Calculated properties

B11 ZrAg, at a pressure of 9 GPa / optB88-vdW / average volume per atom 18.8 Å³ per atom; vs observed: ZrAg (P4/nmm) at ambient pressure: volume = 19.85 Å³/atom (diffraction)
V₂O₃F in #7 / r2SCAN+U / mass per unit volume 4.55 g/cm3; vs observed: V2O3F (rutile, P42/mnm): density = 4.57 g/cm³ (X-ray density, X-ray cell)